compound & space group & theory & average volume per atom [Å3/atom] & experimental value \\
\hline
CsRb3Ag2Bi2 & Pm & r2SCAN+rVV10 & 40 & - \\
Ti8Nb & C2/m & r2SCAN meta-GGA & 17 & - \\
HgZn3SeTe3 & P3m1 & Stillinger-Weber (force field) & 28 & - \\
AgPdP & F-43m & DFT-LDA & 16 & - \\
Pb4GeSe2Te3 & I4mm & HSE06 hybrid DFT & 32 & - \\
Bi4Sb3Te & Pm & r2SCAN+rVV10 & 33 & - \\
Sc3HfGa4 & Pmma & r2SCAN meta-GGA & 18 & - \\
IrPt & R-3m & DFT (PBEsol) & 15 & - \\
AgSnAs & C2 & OFR2 & 24 & - \\
Eu2SiS4 & P2_1/m & r2SCAN meta-GGA & 24 & volume 23.94 Å³/atom (diffraction) \\
CaAu5 & F-43m & HSE12s & 20 & - \\
CsMnSb & P4/nmm & r2SCAN+rVV10 & 33 & - \\